DFT results

| compound | space group | system | method | remark | result | lab value |
|---|---|---|---|---|---|---|
| orthorhombic Na2ZnCoF7 | Imma, #74 | - | HSE06 | - | max abs(m) in Co atomic spheres 3.23 μB; max abs(m) in F atomic spheres 0.11 μB | - |
| tetragonal VNiPt6 | P4/mmm, #123 | - | r2SCAN + spin-orbit coupling | - | local orbital moment on V for spin quantisation along the c axis 0.077 μB; orbital moment μ_L of V for spins parallel to the a axis 0.076 μB | - |
| monoclinic BaW2TeO9 | P21, #4 | - | r²SCAN | without LO-TO splitting | highest-frequency Γ mode without LO–TO splitting 951 1/cm | - |
| orthorhombic FeGaAl | Pmmm, #47 | - | PBEsol+SOC | - | calculated band-gap energy 0.00 eV | - |
| GaN(0001)–TiCr2 interface | - | - | r2SCAN with HSE06 band edges | this method failed its lab check | electron injection barrier 0.56 eV; hole injection barrier 2.60 eV | - |
| tetragonal VGeO4 | I-4, #82 | - | HISS | - | mean atomic volume 18.6 Å^3/atom | - |
| C2/m CoGe(110) on R-3m Ge4As2Te7(0001) | - | - | r2SCAN+rVV10 with HSE06 band edges | this method failed a lab check: a barrier's change between two metals on one substrate | hole injection barrier -0.10 eV | - |
| beta-potassium tetrahydridoborate | - | - | r2SCAN+D4 | - | cell length a 4.649 Å; length of lattice vector c 6.518 Å | a = 4.7, c = 6.598 Å (10 K, X-ray powder diffraction) |
| tetragonal Na5Gd4Si4O16F | I-4, #82 | - | r²SCAN | - | per-atom electron population of the occupied O(2p) states 5.1; oxygen 2p band centre (filled states only, valence band top at zero) -1.95 eV; per-atom electron population of the occupied F(2p) states 5.6; fluorine 2p band centre (filled states only, valence band top at zero) -3.26 eV | - |
| monoclinic BaSn2O2(OH)2 | P21/m, #11 | Cl-for-O substitution (ClO), 2e Wyckoff site, (x, y, z) = (0.53, 0.25, 0.36) | r2SCAN+rVV10 with HSE06 band edges | - | (+1/−1) level relative to the valence band maximum 1.76 eV; (+1/−1) level's depth below the conduction band minimum 0.89 eV | - |
| triclinic Ge5Si11 | P1, #1 | Al-for-Ge substitution (AlGe), crystallographic site 1a located at 0.49, 0.43, 0.69 | DD-RSH-CAM | - | (0/−1) level relative to the valence band maximum 0.03 eV; (0/−1) level's depth below the conduction band minimum 0.97 eV | - |
| tetragonal Ba2Au5Si2 | P4/mmm, #123 | - | r²SCAN | - | wavelength of the reflectance dip 450 nm; reflectance at the dip minimum 35 % | - |
| monoclinic YAg(SO4)2 | P21/m, #11 | - | r²SCAN | - | mean atoms-in-molecules (AIM) charge on Ag 0.79 e; mean atoms-in-molecules (AIM) charge on Y 2.37 e; mean atoms-in-molecules (AIM) charge on S 4.09 e; mean atoms-in-molecules (AIM) charge on O -1.42 e | - |
| Fm-3m TiN(100) on C2/m Zn2V2O7(110), fit 2 | - | - | r2SCAN+rVV10 | - | minimum atom–atom distance between film and substrate 1.92 Å; interfacial dipole energy -2.62 eV | - |
| orthorhombic Pb2US4 | Pbam, #55 | - | r2SCAN+rVV10 | - | per-atom electron population of the occupied S(3p) states 4.6; sulfur 3p band centre (filled states only, valence band top at zero) -2.94 eV | - |
| tetragonal CdMnAl4Se8 | P-4, #81 | - | r2SCAN+rVV10 | - | formation energy relative to the convex hull 0.0 meV atom⁻¹; cohesive energy (E_coh) 3.93 eV atom⁻¹; ρ_calc 4.28 g/cm³ | - |
| triclinic Rb2TlMnCl6 | P-1, #2 | - | r2SCAN+U+rVV10 | - | mean atomic volume 28.5 Å^3/atom | - |
| rhombohedral Cs2TlScBr6 | R-3, #148 | - | r2SCAN+rVV10 | - | d_NN(Sc–Br) 2.65 Å; d_NN(Tl–Br) 3.17 Å; d_NN(Cs–Br) 3.65 Å | - |
| orthorhombic SrAu2GeSe4 | I222, #23 | n-type conduction | r2SCAN + spin-orbit coupling | The undoped crystal's own electrons and holes change the coefficient by 10 μV/K or more up to 10¹⁸ per cm³ at 900 K, and the second set's often at heavier doping and lower temperature too. Those values hang on the gap, and on giving electrons and holes the same relaxation time. r2SCAN usually makes a gap too narrow. HSE06 gives these bands a gap of 1.11 eV | maximum PF/τ at 300 K with a Seebeck coefficient of at least 100 μV/K in magnitude 4.3 ×10¹⁰ W/(m K² s); maximum PF/τ at 600 K with a Seebeck coefficient of at least 100 μV/K in magnitude 15 ×10¹⁰ W/(m K² s) | - |
| orthorhombic TlZnScSe3 | Cmcm, #63 | - | HSE06 | - | calculated direct band gap 2.54 eV; calculated E_g (with SOC) 2.16 eV; ρ_calc 5.94 g/cm³ | - |
| Cr3Si-type V3Pt | - | - | GAM | - | mean atomic volume 13.9 Å^3/atom | volume = 13.95 Å³/atom (diffraction) |
| hexagonal WMoS4 | P-6m2, #187 | Mo vacancy defect (VMo), Δμ at the growth limit of lowest defect ΔH_f | r2SCAN+rVV10 with HSE06 band edges | - | ΔE_f(q = +1) with the Fermi energy at the VBM 4.87 eV; ΔE_f(q = -2) with the Fermi energy at the VBM 5.70 eV; ΔE_f(q = -3) with the Fermi energy at the VBM 7.19 eV; ΔE_f(q = -4) with the Fermi energy at the VBM 8.99 eV | - |
| hexagonal EuTl3 | P63/mmc, #194 | - | PBEsol | - | ρ(300 K) 36.0 μΩ cm | - |
| ScZn3AlO6 | R3m | - | PBEsol | - | optical anisotropy Δn (n_e − n_o) -0.040 | - |